Sr2NiGe [R3m], (11-20) surface, 8.4 Å film by r2SCAN -> calculated Eg 0.00 eV
(101) K₂MnCl₄Br₂ surface [I4/mmm], 11.3 Å thick layer by r2SCAN+rVV10 -> calculated Eg 1.04 eV
GeTaSe₄ [Pm] by r2SCAN+rVV10 -> calculated Eg 0.00 eV
C20H20Cl2CoN4O10 [P-1] by HSE06 -> calculated Eg 3.51 eV
high quartz (silicon(IV) oxide), -1.2% uniaxial strain parallel to [0001] by evGW@r2SCAN -> calculated Eg 9.77 eV [measured: unstrained SiO2 (amorphous, fused silica): band gap = 9.0 eV (298 K)]
Ba3YScS6 [R-3c] by r2SCAN+rVV10 -> calculated Eg 2.38 eV
Rb3SrCa2Cl9 [P-3m1] by HSE06 -> calculated Eg 6.24 eV
NaMgCrCl₆ [P-31c] by HSE06 -> calculated Eg 4.09 eV
Cd₄ZnSe₅ [I-4] by HSE06 -> calculated Eg 1.62 eV
Ta2WO6 [P42/mnm] by r2SCAN+U -> calculated Eg 0.86 eV
Sr₃La₃Zn₂RuO₁₂ [Cm] by HSE06 -> calculated Eg 1.91 eV
BaAl₂Se₄ [I4/m] by HSE06 -> calculated Eg 3.72 eV
SrCuN [Pnma] by HSE06 -> calculated Eg 1.15 eV
Mn₃In₂Br₈ [C2/m] by HSE06 -> calculated Eg 3.71 eV
In₆N₅As [P31m], -0.8% uniaxial strain parallel to [11-20] by HSE06 -> calculated Eg 0.33 eV
Sr2IrN2 [I4/mmm] by HSE06 -> calculated Eg 0.00 eV
CuScSnS₄ [Imma] by HSE06 -> calculated Eg 0.84 eV
CaZn₂N₂ [P-3m1] by DD-RSH-CAM with spin-orbit coupling -> calculated Eg 2.10 eV [measured: band gap = 1.9 eV (crystalline CaZn2N2, powder, 300 K, optical absorption)]
Zr₈C₃O₂ [R-3m] by r2SCAN -> calculated Eg 0.00 eV
TaNbW₂ [Pmmm] by PBEsol -> calculated Eg 0.00 eV
Sb₄GaP₄As [Imm2], with the lattice vectors of In₄GaP₄As by HSE06 -> calculated Eg 0.00 eV
Fe3Ge [Pm-3m], +1.6% biaxial strain in the (001) plane by mBEEF -> calculated Eg 0.00 eV
Tl₆PbBr₈ [R-3] by r2SCAN+rVV10 -> calculated Eg 3.22 eV
CsSmGeSe₄ [P2₁2₁2₁], based on the r²SCAN-rVV10 crystal structure by G₀W₀@PBE (remark: 4f levels left out) -> calculated Eg 2.97 eV [measured: band gap = 2.2 eV (orthorhombic)]
Cd₂SnSiAs₄ [I-42m], +3.6% uniaxial strain parallel to [100] by LDA -> calculated Eg 0.00 eV
Ge2TeSe [R-3m] by HSE06 -> calculated Eg 0.48 eV
Ta₃O₄N [P-6c2] by r2SCAN (remark: without spin-orbit coupling) -> calculated Eg 0.00 eV
Y₂ZnTi₂S₇ [C2/m] by r2SCAN -> calculated Eg 0.27 eV
BaWF6 [C2/m] by HSE06 -> calculated Eg 2.16 eV
Cd4Mg3S6Se [R3m] by r2SCAN -> calculated Eg 1.63 eV
Y₆CoCl₁₀ [P-1] by HSE06 -> calculated Eg 0.81 eV
hawleyite (cadmium monosulfide), +2% isotropic strain within the (111) plane by DD-PBE0 -> calculated Eg 1.93 eV [measured: unstrained CdS (sphalerite, F-43m): band gap = 2.4 eV]